Calculated properties

Cs2CaBrClI2 in Immm, #71; HSE06+BSE; refractive index n at 589 nm with electron-hole interaction: 1.938
Rb5TcO4F2 in Amm2, #38; DFT-r2SCAN; electron effective mass m*: 0.72 m0
Na2Tl2P2S6 in C2/m, #12; r2SCAN+rVV10; elastic stiffness constant C11: 37.8 GPa; elastic stiffness constant C12: 15.9 GPa; elastic stiffness constant C13: 13.9 GPa; elastic stiffness constant C22: 46.3 GPa; elastic stiffness constant C23: 24.2 GPa; elastic stiffness constant C33: 53.5 GPa
aluminum thiophosphate in I-4, #82; PET-OMAD-S (machine-learned potential); lowest zone-centre optic mode frequency (negative when imaginary): 95.58 cm-1
Ca7In10 in R-3m, #166; DFT-r2SCAN; mean Bader basin volume V_Bader of Ca: 17.8 Å^3; mean Bader basin volume V_Bader of In: 37.2 Å^3
RbInTiF6 in Cm, #8; r2SCAN+U; enthalpy of formation: -3.18 eV atom⁻¹
Y2MgS4 in Cmc21; DFT-r2SCAN; powder d_eff: 4.14 pm/V; maximum SHG coefficient d for parallel pump and harmonic polarizations: 7.32 pm/V; nonlinear optical Miller delta δM: 0.034 pm/V
Nb2MoO8 in P1, #1; SevenNet-l3i5 (machine-learned potential); bulk modulus B0: 120 GPa
R-3m NaInSe2(10-14) on F-43m InP(110); r2SCAN+rVV10; work of separation: 0.618 J m⁻²; shortest interatomic distance across the interface: 2.61 Å; interfacial dipole: -0.976 eV
InSeO3F in P-1, #2, on the lattice of ScSeO3F; DFT-HSE06; calculated E_gap: 4.62 eV
AlGeO3 in P-31m, (0001) surface, ending in Ge over 3 O, from the bulk band edges; DFT-r2SCAN; conduction band minimum below the vacuum level: 2.39 eV
titanium monoselenide in P-6m2, #187; BEEF-vdW (remark: without LO-TO splitting); highest Γ-point phonon frequency: 276 cm-1
Ca2Bi in P4/nmm, #129; r2SCAN+rVV10; ρλ along the worst axis: 150 ×10⁻¹⁶ Ω m²; degree of spin polarization of the current: 74 %
C9H4FeN2O4 in P21/c, #14; r2SCAN+rVV10; single-layer thickness (outermost atoms, center to center): 6.37 Å; interlayer spacing in the crystal: 7.40 Å; d_min (interlayer, atom to atom): 1.76 Å
r-boron nitride in R3m, #160, -2% uniaxial strain along [11-20]; r2SCAN+rVV10; mean atomic volume: 8.6 Å³ per atom; vs experiment: unstrained BN (F-43m): volume 5.91 Å³/atom (diffraction)
La3Cu3Ga2 in Cmcm, #63; DFT-r2SCAN; abs. cross section per particle volume (small sphere in water, 400–700 nm): 21 μm²/μm³; abs. cross section per particle volume (small sphere in water, 700–1350 nm): 4.9 μm²/μm³
CsRbAgSb in Ama2, #40; r2SCAN+rVV10 shifted to the HSE06 gap; index of refraction along a at a wavelength of 589 nm: 3.40; b-axis refractive index at 589 nm: 3.68; c-axis refractive index at 589 nm: 2.81
(V0.25Sb0.75)2O5 in C2/c, #15, disordered solid solution; DFT-r2SCAN; enthalpy of formation: -1.67 eV atom⁻¹
Y2RuAg in Fm-3m, #225; DFT-r2SCAN; enthalpy of formation: -0.34 eV atom⁻¹
Cu2RhAl3 in Cmmm, #65; BLYP; enthalpy of formation: -0.49 eV atom⁻¹
Ag2ScInO4 in P-3m1, #164, electrons as charge carriers; HSE06 + SOC; Seebeck coefficient at 900 K and a carrier concentration of 1e+18 cm⁻³: -523 μV/K; Seebeck coefficient at 900 K and a carrier concentration of 1e+19 cm⁻³: -327 μV/K; Seebeck coefficient at 900 K and a carrier concentration of 1e+20 cm⁻³: -146 μV/K
Mg2CrRh5B2(001) in P4/mbm, #127, half a layer of Mg2CrB2 termination above 5 Rh; DFT-r2SCAN; surface energy per unit area: 2.46 J m⁻²
ordered Mg0.75Cd0.25Te in P-43m, #215, Mg-site Ni; r2SCAN+rVV10 with HSE06 band edges; E_ZPL (hole capture, initial charge -1): 1.82 eV; structural relaxation energy after a defect of charge -1 captures a hole: 0.20 eV; average phonon energy for hole capture in charge state -1: 22 meV; lower limit of the Huang-Rhys parameter for hole capture at q = -1: 9.1; ΔEb (classical, nonradiative hole capture, q = -1): 3.27 eV; PL peak position for radiative hole capture by the -1 charge state: 1.62 eV
Mn2CoRh9 in P4/mmm, #123; DFT-r2SCAN; ρλ along the worst axis: 17.6 ×10⁻¹⁶ Ω m²
V0.733W0.267B in Cmcm, #63, disordered solid solution; DFT-r2SCAN; average V–B bond length: 2.27 Å; average W–B bond length: 2.30 Å
strontium zinc oxide in Pnma, #62, O-site N, site 4c at 0.26 0.25 0.46, in the growth that favours it most; r2SCAN with HSE06 band edges; defect formation energy with EF halfway between the VBM and CBM: 2.31 eV
Ca2Nb2O6F in I4122; DFT-r2SCAN; maximum on-site magnetic moment: 0.25 Bohr magnetons; μ_0M_s: 0.08 T; modulus of the electron spin polarization P(EF): 100 %
Cs2V2O5 in C2/m; r2SCAN+U; magnetic moment per atom: 0.00 μB/atom
KNa2TlCl4 in P2/m; r2SCAN+rVV10; b-axis electron effective mass: 0.57 m0; electron m* at 9° relative to [101]: 0.62 m0; electron m* at 12° relative to [10−1]: 3.1 m0
hafnium disulfide in R-3m, #166; r2SCAN + SOC (remark: The undoped crystal's own electrons and holes change the coefficient by 10 μV/K or more up to 10¹⁸ per cm³ at 900 K, and the second set's often at heavier doping and lower temperature too. Those values hang on the gap, and on giving electrons and holes the same relaxation time. r2SCAN usually makes a gap too narrow. HSE06 gives these bands a gap of 1.80 eV); intrinsic a-axis conductivity normalised by the relaxation time τ at 600 K: 5.6e-05 ×10¹⁸ per Ω m s; intrinsic a-axis conductivity normalised by the relaxation time τ at 900 K: 0.0070 ×10¹⁸ per Ω m s; intrinsic c-axis conductivity normalised by the relaxation time τ at 600 K: 5.4e-05 ×10¹⁸ per Ω m s; intrinsic c-axis conductivity normalised by the relaxation time τ at 900 K: 0.0052 ×10¹⁸ per Ω m s
amorphous Mg59Si41 oxynitride with 10% N; DFT-HSE06 (remark: a learned potential made the glass); calculated bandgap with tail states: 4.387 eV
YAgSeS in P21, holes; HSE06 + SOC; Seebeck coefficient at 300 K and a carrier concentration of 1e+18 cm⁻³: 412 μV/K; Seebeck coefficient at 300 K and a carrier concentration of 1e+19 cm⁻³: 221 μV/K; Seebeck coefficient at 300 K and a carrier concentration of 1e+20 cm⁻³: 74 μV/K; Seebeck coefficient at 300 K and a carrier concentration of 1e+21 cm⁻³: 28 μV/K